## Nb3Ni (#221)
PBEsol results
density of states within about 0.2 eV of the Fermi energy: 1.384 states/eV per atom
mean Fermi velocity ⟨vF⟩: 3.565 10⁵ m/s

## KLi2SrAs2 (P-3m1), no spin
r2SCAN results
mass per unit volume: 3.15 g cm⁻³
cohesion energy: 2.75 eV/atom
N(EF): 0.707 per eV per atom

## TlAl2AsO6 (#149)
r2SCAN+rVV10 results
mass per unit volume: 5.21 g cm⁻³
E_compound − E_competing phases: 79 meV per atom
cohesion energy: 5.26 eV/atom

## HgSiO3 (#62)
r2SCAN results
mass per unit volume: 5.99 g cm⁻³
cohesion energy: 4.63 eV/atom

## Ta3Nb2VSi2 (#5)
PBE results
mass per unit volume: 10.47 g cm⁻³
cohesion energy: 6.99 eV/atom
N(EF): 0.82 per eV per atom

## B2 SbIn
r2SCAN results
remark: without LO-TO splitting
highest Γ-point phonon frequency: 68 cm-1
expt.: SbIn (zincblende, F-43m): highest zone-centre phonon = 179.6 cm⁻¹ (300 K, polarized micro-Raman)

## ThCr2Si2-type BaRu2As2(001) slab, alt. termination
PBE results
γ_surf: 0.79 J/m^2

## Ca2BiVO6 (#36)
r2SCAN+rVV10 results
mass per unit volume: 5.02 g cm⁻³
E_compound − E_competing phases: -41 meV per atom
cohesion energy: 5.65 eV/atom